Computed values

## rutile-type zinc difluoride
optB86b-vdW results
atomic volume: 12 Å^3/atom
expt.: volume 11.55 Å³/atom (diffraction)